Computed values

## Ag₂RuF₈ (silver ruthenium fluoride) (space group C2/m)
r2SCAN results
normalized volume derivative of the magnetic moment, (V/M)(dM/dV): 0.20
incompressibility K: 32.2 GPa

## HoPO₄ (space group I4₁/amd)
r2SCAN+D3 results
remark: without LO-TO splitting
highest phonon wavenumber at q = 0 (without LO–TO splitting): 1069 cm-1
measured: highest zone-centre phonon 1055 cm⁻¹ (295 K, micro-Raman)

## AuSi₂ (gold silicide) (space group Pbca)
LDA results
remark: doubtful: it includes the strain energy of another functional's geometry
E_f: -0.01 eV atom⁻¹

## Ti3Zn2N (space group P4132)
r2SCAN results
mean Ti Bader volume: 10.8 Å^3
mean Zn Bader volume: 17.6 Å^3
mean N Bader volume: 11.8 Å^3